We ran DFT-r2SCAN on V2SrTeO8 (space group C2/m, No. 12) and found that its hole mass (along b) is 2.4 m_e, its hole mass (at 13° from [101]) is 2.6 m_e and its hole mass (at 22° from [10−1]) is 13 m_e.
When Sr2GeAs2 (space group P2_1/c, No. 14) is calculated with r2SCAN+rVV10, the distance to the next valence band is 0.00 eV.
We ran DFT-r2SCAN on CuRh2Mg8 (space group C2/m, No. 12) and found that its shear modulus is 23.0 GPa, its Young's modulus is 61.5 GPa, its Poisson ratio is 0.33, its density is 3.94 g/cm³, its hydrostatic bulk modulus is 59.3 GPa and its universal anisotropy index is 7.2.
When BiZr2Sb2 (space group P4/mbm, No. 127) is calculated with DFT-r2SCAN, the unscreened plasma energy of free electrons is 3.10 eV, the least unscreened plasma energy over polarisations is 2.90 eV, the lowest plasmon is 16.82 eV, the sunlight absorbed by an opaque piece is 46 %, the daylight through a 10 nm film is 22 % and the width of hyperbolic range is 0.00 eV.
We ran r2SCAN+U+rVV10 on Cr2KF12 (space group P-1, No. 2) and found that its states at the Fermi level is 0.49 per eV per atom.
When an Y-for-Zr substitution adjacent to a La-for-Zr substitution in monoclinic zirconium oxide (space group P2_1/c, No. 14) is calculated with DFT-r2SCAN, the transition level above valence band (0/-2) is 0.33 eV.
When CoAgBaF6 (space group P1, No. 1) is calculated with r2SCAN+U, the hole mass (at 11° from b) is 3.0 m_e and the hole mass (at 11° from the normal to the ab plane) is 13 m_e.
We ran r2SCAN+U on a neutral Te vacancy in CoSr2TeO6 (space group P2_1/c, No. 14) (under tellurium-rich conditions) and found that its formation energy is 9.4 eV.
When caesium zinc phosphate (space group Pna2_1, No. 33) is calculated with DFT-r2SCAN, the powder d is 0.74 pm/V, the largest d with pump and harmonic polarised alike is 1.07 pm/V and the Miller ratio is 0.182 pm/V.
We ran DFT-PBEsol on strontium titanium oxide (space group I4/m, No. 87) and found that its mean electron effective mass is 1.83 m_e. Experiment gives SrTiO3 (Pm-3m) an electron mass of 1.5 mₑ (a cyclotron mass, at a low temperature, by quantum oscillations, on electron-doped single crystals).
We ran r2SCAN+U shifted to the HSE06 gap on CeCa2NaO4 (space group I4/mmm, No. 139) and found that its refractive index at 589 nm (across c) is 1.89 and its refractive index at 589 nm (along c) is 1.92.
We ran r2SCAN+rVV10 on RbEuSiS4 (space group P212121) (at 300 K) and found that its cubic forces at classical thermal displacements percent of harmonic is 20, its four phonon percent of heat carrying phonons scattering is 12 and its tunnelling percent of conductivity is 11.